Simulation summary

According to r²SCAN, intermetallic La₃Cu₄Zn₇ [C2/m, monoclinic] has a resistivity–mean free path product along the worst axis of 26.3 ×10⁻¹⁶ Ω m².

At the PBEsol level, Sr2ScNbO6 [R-3] (remark: without LO-TO splitting) shows a maximum zone-center phonon frequency (no LO-TO splitting) of 809 cm-1.

According to r²SCAN, Tl₂CrPaS₄ (thallium chromium protactinium sulfide) [P2/m, monoclinic] has a calculated E_g^SOC of 0.00 eV.

At the r²SCAN level, intermetallic Ca₂Ag₃Ga₂ [C2/m, monoclinic] shows a calculated VBM–CBM gap of 0.00 eV.

At the r2SCAN+U+rVV10 shifted to the HSE06 gap level, Mn₃VCl₈ (manganese vanadium chloride) [R3̄m, rhombohedral] shows a direct absorption onset at α = 1 μm⁻¹ of 3.95 eV, a calculated offset of the absorption onset above the band gap of 0.09 eV, a direct absorption onset at α = 10 μm⁻¹ of 6.58 eV, a coefficient of direct absorption for 589 nm light of 0.00 per μm and an ideal solar cell efficiency for a 0.5 μm thick absorber with direct absorption only of 0.0 %.

As measured, SrTiO3 (Pm-3m) has a bulk modulus of 177 GPa (cubic perovskite, resonant ultrasound spectroscopy). At the r2SCAN+U level, tausonite (SrTiO₃) shows a B_0 of 189 GPa.

At the r2SCAN+SOC level, intermetallic Ba₂Al₇Sn [P4̄m2, tetragonal] shows a heat of formation of -0.29 eV atom⁻¹.

According to PET-MAD-S 1.6 (machine-learned potential), Nb3Mo3Al2C4 [P3m1] has a lowest zone-centre optic mode frequency (negative when imaginary) of 62.50 cm-1.

At the r2SCAN with HSE06 band edges level, substitutional Al on the Zn site in Zn₂TaN₃ (zinc tantalum nitride) [Cmc2₁, orthorhombic] shows a number of singly occupied orbitals in the +1 charge state of 0.00, a number of singly occupied orbitals in the 0 charge state of 1 and a number of singly occupied orbitals in the -1 charge state of 0.00.

According to SevenNet-l3i5 (machine-learned potential), Zr5In2Sn [I4/mmm] has a C44 of 37.02 GPa, a ν_VRH of 0.368, a speed of sound (longitudinal, polycrystalline) of 4.240 km s⁻¹, a polycrystalline shear wave velocity of 1.940 km s⁻¹ and a Debye temperature derived from elastic moduli of 230.9 K.

According to a photodiode's simulation (drift-diffusion, with HSE06's gap and carriers and r2SCAN's spectrum), cubic Sb₂O₃ has an efficiency-bandwidth product of 0.00 GHz and a QE at 980 nm of 0.00 %.

According to r2SCAN+rVV10, AgCuAl₂Te₄ (silver copper aluminum telluride) [I4̄, tetragonal] has a B_0 of 54 GPa.

At the HISS+SOC level, Pb₄SSe₂Te [P2/m, monoclinic] ((001)-plane biaxial strain: -1.6%) (remark: doubtful: the gap is so narrow that the bands may be crossed or inverted) shows a calculated VBM–CBM gap of 0.07 eV.

According to r2SCAN+rVV10, Y8SiTe4Se3 [R-3m] has an elastic stiffness C11 of 126 GPa, an elastic stiffness C12 of 36.9 GPa, an elastic stiffness C13 of 52.8 GPa, an elastic stiffness C33 of 114 GPa, an elastic stiffness C44 of 59.0 GPa and an elastic stiffness C14 of -23.5 GPa.

According to r2SCAN+rVV10, a La(111)/Ta₂C(011̄1) stack has an interfacial work of separation of 2.71 J m-2, a W_ad (capped at 2γ_metal) of 1.70 J m-2, an equilibrium contact angle of 0 deg and an interfacial distance of 2.57 angstrom.

According to LDA, SnPtS₄ (tin platinum sulfide) [P3̄m1, trigonal] has an effective mass of electrons of 0.43 m0.

According to r²SCAN, Cs2TlAsF6 [Fm-3m] has a ⟨q_Bader⟩(Cs) of 0.92 e, a ⟨q_Bader⟩(Tl) of 0.87 e, a ⟨q_Bader⟩(As) of 2.01 e and a ⟨q_Bader⟩(F) of -0.79 e.

At the HSE06 level, Cs₂Sr(N₃)₄ [Cmcm, orthorhombic] shows a calculated lowest direct bandgap of 5.22 eV and a calculated E_g^SOC of 5.21 eV.

In experiments on TeO2 (P41212), the static permittivity is 23.4 (single crystal, 298 K). According to PBE0, paratellurite (TeO₂) has a static relative permittivity of 19.6.

In experiments on YTaN2O (alloy, Pnma) at ambient pressure, the band gap is 2.1 eV (diffuse reflectance). At the TPSSh level, YTaN₂O [P4mm, tetragonal] (P = 10 GPa) shows a calculated lowest direct bandgap of 1.857 eV.

At the r²SCAN level, Cu₄FeGe₂S₇ [C2, monoclinic] (300 K) shows a phononic part of the thermal conductivity of 7.2 W m⁻¹ K⁻¹, a lattice thermal conductivity κ_l in the absence of isotopic disorder of 7.2 W m⁻¹ K⁻¹, a lattice thermal conductivity at a grain size of 100 nm of 2.9 W m⁻¹ K⁻¹, a lattice thermal diffusivity of 3.5 mm²/s, a heat capacity at constant volume (C_v) of 2.04 MJ/(m³ K) and a mode-heat-capacity-weighted average anharmonic linewidth as a percentage of frequency of 2.9.

At the HISS level, AlGa₂P₃Ge₃S₃ [P31m, trigonal] (remark: doubtful: it includes the strain energy of another functional's geometry) shows an enthalpy of mixing ΔH_mix from the P3m1 end members AlPGeS and GaPGeS of -2.300 meV atom⁻¹.

At the MACE-MPA-0 (machine-learned potential) level, intermetallic TiPt₃ [I4/mmm, tetragonal] shows a lowest zone-centre optic mode frequency (negative when imaginary) of 85.84 cm-1.

According to r²SCAN, the (103) facet of GdPd₂Ge₂ (gadolinium palladium germanide) [I4/mmm, tetragonal] (terminated by Pd over Ge) has a directionally averaged tensile surface stress of 1.8 N/m.

According to r²SCAN, VPd5Au4 [P4/mmm] has a density of states at the Fermi level with spin-orbit coupling of 0.64 per eV per atom.

At the r2SCAN+rVV10 level, the tetragonal CuGaSe₂(110)/fluorite-type HgF₂(110) interface shows an interfacial work of separation of 1.42 J m-2 and a shortest nearest-neighbour distance across the interface of 1.83 angstrom.

At the r2SCAN+rVV10 level, C₇H₅CuN₆S [P2₁/c, monoclinic] shows a shear modulus of 6.8 GPa, a Young's modulus (Y) of 18.7 GPa, a Poisson's ratio (μ) of 0.36, a crystal density of 2.04 g cm⁻³, a K of 17.3 GPa and a universal anisotropic index of 8.3.

At the r²SCAN level, intermetallic Mg₂Zr [I4/mmm, tetragonal] shows a shear modulus of 39 GPa and a Young's modulus (Y) of 96 GPa.

According to r2SCAN+rVV10 with HSE06 band edges, a missing Cl atom in DyAl₃Cl₁₂ (dysprosium aluminum chloride) [P3₁12, trigonal] (Wyckoff 6c, x = 0.01, y = 0.18, z = 0.51, in the chemical potential limit that most favors the defect) has an energy of defect formation with the Fermi level at the gap centre of 0.95 eV.

At the r²SCAN level, SrMnSbF [P4/nmm, tetragonal] shows a principal component of the electric field gradient at the fluorine site of -0.52 ×10²¹ V/m² and an EFG asymmetry parameter η at the F site of 0.00.

At the r2SCAN+rVV10 level, the cubic HfW₂(111)/rhombohedral HgIn(011̄2) interface shows an interfacial work of separation of 3.40 J m-2, a shortest nearest-neighbour distance across the interface of 2.88 angstrom and a work function of the film minus that of the substrate of 0.87 eV.

According to r²SCAN, Bi₆MgO₈(SO₄)₂ [C2, monoclinic] has a ratio of bulk to shear moduli (K/G) of 1.77, a longitudinal speed of sound of 3.43 km s⁻¹, a shear wave velocity of 1.95 km s⁻¹, an average sound velocity of 2.17 km s⁻¹, a Debye temperature T_D of 264 K and a lower limit of lattice thermal conductivity of 0.68 W m⁻¹ K⁻¹.